First-principles data

According to TASK, Bi4SnSe7 (P-3m1) has a calculated band-gap energy of 1.06 eV.

According to HSE06, Ni2CaSb2 (P4/nmm) has a calculated band-gap energy of 0.00 eV.

At the HSE06 level, PbClI (P3m1) shows a calculated band-gap energy of 3.44 eV.

At the r2SCAN level, Ra2GdNpO6 (Fm-3m) shows a calculated band-gap energy of 1.08 eV.

According to M11, 3R-MoSe2 (R3m) (-2% uniaxial strain along [11-20]) has a calculated band-gap energy of 5.57 eV. Measurements on MoSe2 (R3m) find an optical gap of 1.54 eV (nanostructure, 1 layer, photoluminescence).

At the PBEsol level, Ni2FeB2 (C2/m) shows a calculated band-gap energy of 0.00 eV.

At the r2SCAN level, TlAs4F13 (I-4) shows a calculated band-gap energy of 5.83 eV.

According to HSE06, Ho2GeI2 (R-3m) (remark: 4f levels left out) has a calculated band-gap energy of 0.50 eV.